pyrite-type FeSe<sub>2</sub> was studied in r2SCAN+rVV10, where its volume per atom equals 16 Å³/atom. When FeSe2 (Pnnm) is measured, the volume is 16.61 Å³/atom (diffraction).
Within SG4, PdAl<sub>8</sub> (space group I4/mmm) is found to have a volume per atom of 16 Å³/atom.
Be2Hg2STe3 (space group Pmm2) was studied in DFT-PBEsol, where its volume per atom equals 25 Å³/atom.
Within AM05, ZrTiPt (space group P4/nmm) is found to have a volume per atom of 17 Å³/atom.
Tl2Ba3I8 (space group C2/m) was studied in r2SCAN+rVV10, where its volume per atom equals 51 Å³/atom.
Within DFT-r2SCAN, AlHf<sub>2</sub>NbO<sub>8</sub> (space group I-4m2) (-1.6% isotropic strain within the (001) plane) is found to have a volume per atom of 12 Å³/atom.
Pb<sub>7</sub>HgTe<sub>8</sub> (space group Pmmm) was studied in DFT-HSE06, where its volume per atom equals 34 Å³/atom.
Within DFT-PBE, LaTe<sub>3</sub> (space group Cmcm) is found to have a volume per atom of 34 Å³/atom.
Within DFT-r2SCAN, Rb<sub>2</sub>HgTe (space group Fm-3m) is found to have a volume per atom of 40 Å³/atom.
Within DFT-r2SCAN, CaCuMgVSe<sub>4</sub> (space group Pnma) is found to have a volume per atom of 21 Å³/atom.
Within DFT-r2SCAN, Ba2Ti6O11N2 (space group Cm) is found to have a volume per atom of 13 Å³/atom.
InSn<sub>2</sub>Te<sub>3</sub> (space group C2/m) was studied in DFT-HSE06, where its volume per atom equals 31 Å³/atom.
SrMgPtGe<sub>2</sub> (space group I-4m2) (+1.5% isotropic strain within the (001) plane) was studied in r2SCAN+D3(BJ)-ATM, where its volume per atom equals 21 Å³/atom.
ordered Sn<sub>0.2</sub>Ge<sub>0.8</sub>Te (space group Cm) (+1% axial strain in the [100] direction) was studied in DFT-PBEsol, where its volume per atom equals 27 Å³/atom.
Within DFT-HSE06, CaLaTeSe (space group P4/mmm) (periodic 1/1 multilayer) is found to have a volume per atom of 31 Å³/atom.
Within r2SCAN+U, LiNi3AlO5 (space group Cm) is found to have a volume per atom of 9 Å³/atom.
ordered MgS<sub>0.25</sub>Se<sub>0.75</sub> (space group Pmm2) was studied in DFT-HSE06, where its volume per atom equals 25 Å³/atom.
Within DFT-PBEsol, NiAgO<sub>2</sub> (space group P2/m) is found to have a volume per atom of 11 Å³/atom. As measured, NiAgO2 (R-3m) has a volume of 11.45 Å³/atom (diffraction).
BiScIn<sub>2</sub>S<sub>6</sub> (space group P2<sub>1</sub>/m) (non-spin-polarized) was studied in r2SCAN+rVV10, where its volume per atom equals 22 Å³/atom.
Within DFT-r2SCAN, Ag<sub>3</sub>SbO<sub>4</sub> (space group P-3m1) is found to have a volume per atom of 16 Å³/atom.
ScLuO<sub>3</sub> (space group R-3c) was studied in DFT-r2SCAN, where its volume per atom equals 13 Å³/atom.
VNi<sub>2</sub> (space group I4/mmm) was studied in SG4, where its volume per atom equals 11 Å³/atom. Measurements on VNi2 (Immm) find a volume of 11.57 Å³/atom (diffraction).
Fr2NaGaCl6 (space group Fm-3m) was studied in DFT-PBEsol, where its volume per atom equals 28 Å³/atom.
Within PET-OMat-S (machine-learned potential), GaBP<sub>2</sub> (space group P-4m2) is found to have a volume per atom of 16 Å³/atom.